DFT results

Compound  Space group  Method  Result  experiment
cubic Mg4RhAg3  Im-3m  r2SCAN  modulus of rigidity (G) 26 GPa; E 71 GPa  -
VSi2  Fddd  r2SCAN  modulus of rigidity (G) 146 GPa; E 346 GPa; Poisson's coefficient ν 0.19; ρ 4.74 g/cm³; bulk modulus 181 GPa; A^U 0.19  VSi2 (P6222): shear modulus 147.9 GPa (single crystal, Hill average of measured single-crystal elastic constants), Young's modulus 331 GPa, Poisson's ratio 0.158 (single crystal, Hill average of measured single-crystal elastic constants), bulk modulus 167.2 GPa (single crystal, Hill average of measured single-crystal elastic constants); VSi2 (hexagonal, P6222): density 4.5 g/cm³
orthorhombic Lu2Ni3Si5  Ibam  r2SCAN  modulus of rigidity (G) 77.9 GPa; E 199 GPa; Poisson's coefficient ν 0.28; ρ 7.71 g/cm³; bulk modulus 149 GPa; A^U 0.25  -
AgCdAlTe3  Cm  r²SCAN+rVV10  modulus of rigidity (G) 15 GPa; E 40 GPa  -
hexagonal MgCuGa  P-62m  r2SCAN  modulus of rigidity (G) 43.2 GPa; E 110 GPa; Poisson's coefficient ν 0.28; ρ 5.66 g/cm³; bulk modulus 80.0 GPa; A^U 0.61  -
rhombohedral Sb4Te3  R-3m  r²SCAN+rVV10  modulus of rigidity (G) 22 GPa; E 54 GPa  -
NiAu2F8  C2  r²SCAN+U+rVV10  modulus of rigidity (G) 15.8 GPa; E 42.1 GPa; Poisson's coefficient ν 0.33; ρ 6.61 g/cm³; bulk modulus 34.9 GPa; A^U 5.7  -
Y4Fe3Ga16  P4/mmm  r2SCAN  modulus of rigidity (G) 56.6 GPa; E 139 GPa; Poisson's coefficient ν 0.23; ρ 6.73 g/cm³; bulk modulus 85.3 GPa; A^U 0.08  -